KTaMoO6 in P4bm, No. 100
functional: r²SCAN+rVV10
total magnetic moment per atom: 0.0 μB per atom

RuNbO4(110) surface in I4_1md, No. 109, slab thickness = 4.8 Å
functional: HISS
total magnetic moment per atom: 0.2 μB per atom

RbBiCoCl6 in C2
functional: r²SCAN+U+rVV10
total magnetic moment per atom: 0.3 μB per atom

HfNb2O5 in I-4m2, No. 119
functional: r2SCAN meta-GGA
total magnetic moment per atom: 0.0 μB per atom

Fe3Ni5Al in Cmmm, No. 65
functional: r2SCAN meta-GGA
total magnetic moment per atom: 1.3 μB per atom

NaLiReBr6 in P-31c, No. 163
functional: r²SCAN+rVV10
total magnetic moment per atom: 0.0 μB per atom

VTlF2, (11-20) film, about 10 Å thick (on the ordered crystal's own axes)
functional: DFT (PBEsol)
total magnetic moment per atom: 0.7 μB per atom

NaRhF6 in R-3, No. 148, -0.5% (0001) biaxial strain
functional: r2SCAN meta-GGA
total magnetic moment per atom: 0.2 μB per atom

Zn5Ga12O2N14 in Pnnm, No. 58
functional: r2SCAN meta-GGA
total magnetic moment per atom: 0.0 μB per atom

CaPa2MoO8 in Cmmm, No. 65
functional: r2SCAN meta-GGA
total magnetic moment per atom: 0.2 μB per atom

Fe3Ir in P4/mmm, No. 123, +3.6% (001) biaxial strain, out-of-plane dimension fixed
functional: WC
total magnetic moment per atom: 2.2 μB per atom

Ti3O3N2 in Cmcm, No. 63
functional: r2SCAN meta-GGA
total magnetic moment per atom: 0.0 μB per atom

MnGaGe in P4/nmm, No. 129, -3.6% (100) biaxial strain, out-of-plane dimension fixed
functional: MS-PBEl
total magnetic moment per atom: 0.6 μB per atom
experiment: unstrained MnGaGe (P4/nmm): saturation moment per atom 0.5533 μB (4.2 K, saturation magnetization)

Ce2CuSbS5 in Ima2, No. 46
functional: r2SCAN meta-GGA
total magnetic moment per atom: 0.0 μB per atom

CsNaPaBr6 in P-31c, No. 163
functional: r²SCAN+rVV10
total magnetic moment per atom: 0.1 μB per atom

Ag24GaSi7O32 in R3, No. 146
functional: r2SCAN meta-GGA
total magnetic moment per atom: 0.1 μB per atom

Sr5Ir4As4Br2F4 in P4/nmm, No. 129
functional: r²SCAN+rVV10
total magnetic moment per atom: 0.0 μB per atom

AgIn3As2Se2 in P-4m2
functional: r²SCAN+rVV10
total magnetic moment per atom: 0.0 μB per atom

CaCuFeGe2 in I-4m2
functional: DFT-LDA
remark: not the ground state
total magnetic moment per atom: 0.4 μB per atom

perovskite NdScO3
functional: PBE0
remark: 4f moments left out
total magnetic moment per atom: 0.0 μB per atom

Fe2Rh8Zn2SnPb3 in I4/mmm, No. 139, +0.8% uniaxial strain parallel to [001]
functional: r2SCAN meta-GGA
total magnetic moment per atom: 0.5 μB per atom

LaRh2O6 in P-31m, No. 162, -2.4% (10-10) biaxial strain
functional: r2SCAN meta-GGA
total magnetic moment per atom: 0.3 μB per atom

RaCdO2 in I4/mcm
functional: r2SCAN meta-GGA
total magnetic moment per atom: 0.0 μB per atom

CaCoF6 in R-3
functional: r²SCAN+U
total magnetic moment per atom: 0.1 μB per atom

Eu2BN2Br in R-3m, No. 166
functional: r2SCAN meta-GGA
total magnetic moment per atom: 2.3 μB per atom

UCo2In in Fm-3m, No. 225
functional: r2SCAN meta-GGA
remark: doubtful
total magnetic moment per atom: 0.6 μB per atom

LiMg3Ga3 in Cmcm
functional: r2SCAN meta-GGA
total magnetic moment per atom: 0.0 μB per atom

CuReO4 in P-43m, No. 215
functional: r²SCAN+U+rVV10
total magnetic moment per atom: 0.0 μB per atom

CaFeSiO5 in C2/c, No. 15
functional: r2SCAN meta-GGA
total magnetic moment per atom: 0.0 μB per atom

Y3PuS6 in P2_1/m, No. 11
functional: r2SCAN meta-GGA
total magnetic moment per atom: 0.0 μB per atom

KCaAu10 in Pmmm, No. 47
functional: r2SCAN meta-GGA
total magnetic moment per atom: 0.0 μB per atom

MnFePt2Ni4 in P-4m2, No. 115, superlattice with 2/2 periodicity
functional: r2SCAN meta-GGA
total magnetic moment per atom: 1.3 μB per atom